DFT results

Q: What does hybrid DFT (HSE06) give for Ni3Cu2P8 (space group P-1, triclinic)?
A: The theoretical band gap is 0.10 eV.

Task: estimate the optB88-vdW result for BaSrZnCd3Al2Si2 (space group P1).
Answer: theoretical band gap 0.00 eV

Task: estimate the hybrid DFT (HSE06) result for ordered CdSn0.5Si0.5As2 (space group I-4, tetragonal).
Answer: theoretical band gap 0.92 eV

Task: estimate the hybrid DFT (HSE06) result for ScRu2GeP (space group I4mm, tetragonal).
Answer: theoretical band gap 0.00 eV

Q: What does hybrid DFT (HSE06) give for RbIn(SeO4)2 (space group R-3, rhombohedral)?
A: The theoretical band gap is 4.99 eV.

Task: estimate the hybrid DFT (HSE06) result for a (0 1 0)-oriented surface of Pd5Au2Zn2 (space group C2/m, monoclinic) (7.9 Å film).
Answer: theoretical band gap 0.00 eV

Q: What does hybrid DFT (HSE06) give for ZnInAsSe (space group R3m, rhombohedral) (+4.5% biaxial strain in the (0001) plane)?
A: The theoretical band gap is 0.89 eV.

Q: What does DFT (r2SCAN) give for FeSn2 (iron distannide) (space group Fddd, orthorhombic)?
A: The theoretical band gap is 0.00 eV.

Q: What does hybrid DFT (HSE06) give for KBiF6 (potassium hexafluorobismuthate(V)) (space group Ia-3, cubic)?
A: The theoretical band gap is 5.40 eV.

Q: What does hybrid DFT (HSE06) give for Hg7InS6Cl5 (space group P-1) (on the r2SCAN+rVV10 structure)?
A: The theoretical band gap is 2.50 eV.
Experimentally, Hg7InS6Cl5 (triclinic) has a band gap of 2.54 eV.

Q: What does DFT (r2SCAN) give for CsRbHOBr (space group Cm, monoclinic) (remark: doubtful: the cells may differ in a second way, such as a distortion that only some of them made, so their differences needn't come from the stated change)?
A: The theoretical band gap is 3.65 eV.

Task: estimate the hybrid DFT (HSE06) result for SrCaN (space group C2/m, monoclinic).
Answer: theoretical band gap 0.00 eV

Task: estimate the hybrid DFT (HSE06) result for Lu2SnCl2 (space group P-3m1).
Answer: theoretical band gap 0.00 eV

Task: estimate the WC result for NiTaNb2W4 (space group C2/m, monoclinic) (-3% biaxial strain in the (001) plane).
Answer: theoretical band gap 0.00 eV

Task: estimate the hybrid DFT (HSE06) result for BHS (space group R3m, rhombohedral).
Answer: theoretical band gap 4.77 eV

Q: What does hybrid DFT (HSE06) give for GdTiSbO6 (space group P312)?
A: The theoretical band gap is 4.62 eV.

Task: estimate the hybrid DFT (HSE06) result for Ba4Bi2O (space group I4mm, tetragonal).
Answer: theoretical band gap 1.07 eV

Task: estimate the DFT (r2SCAN) result for Sc2Mn2GeSiC (space group Cm).
Answer: theoretical band gap 0.00 eV

Q: What does DFT (r2SCAN) give for InFeTa2O8 (space group Cm, monoclinic) (remark: doubtful: two programs disagree under PBEsol)?
A: The theoretical band gap is 1.64 eV.

Task: estimate the hybrid DFT (HSE06) result for Cr3Se2S2 (space group C2/m, monoclinic).
Answer: theoretical band gap 0.00 eV

Q: What does DFT (r2SCAN) give for YNbO4 (yttrium orthoniobate) (space group P2/c, monoclinic) (on the lattice of InNbO4)?
A: The theoretical band gap is 4.00 eV.
Experimentally, unstrained YNbO4 (monoclinic fergusonite, C2/c) has a band gap of 4.55 eV (powder, UV-vis diffuse reflectance).

Task: estimate the optB88-vdW result for Hf2CoPd3Ge3 (space group Amm2, orthorhombic).
Answer: theoretical band gap 0.00 eV

Q: What does PBE0 give for B3P2Sb (space group P3m1, trigonal)?
A: The theoretical band gap is 1.60 eV.

Q: What does DD-r2SCANH with spin-orbit coupling give for Sr2AuSb (space group Fm-3m, cubic)?
A: The theoretical band gap is 0.86 eV.

Task: estimate the hybrid DFT (HSE06) result for Sr4CuTa3O12 (space group P2_1/c, monoclinic).
Answer: theoretical band gap 1.37 eV

Q: What does DFT (r2SCAN) give for Ca3Ag2InAl6 (space group R-3m)?
A: The theoretical band gap is 0.00 eV.

Q: What does GW (G0W0 from r2SCAN) give for CsAs4F13 (space group I-4, tetragonal)?
A: The theoretical band gap is 9.19 eV.

Task: estimate the GW (G0W0 from r2SCAN) result for TiSnO4 (space group I4_1md, tetragonal).
Answer: theoretical band gap 3.66 eV

Q: What does GW (G0W0 from r2SCAN) give for AgZn2InTe4 (space group I-42m)?
A: The theoretical band gap is 1.65 eV.

Task: estimate the hybrid DFT (HSE06) result for Li4OsH6 (space group R-3c, rhombohedral).
Answer: theoretical band gap 4.00 eV

Q: What does hybrid DFT (HSE06) give for CsRb2Br3 (space group P-3m1, trigonal)?
A: The theoretical band gap is 5.52 eV.

Task: estimate the r2SCAN+rVV10 result for SrNi2Si2 (space group I4/mmm, tetragonal).
Answer: theoretical band gap 0.00 eV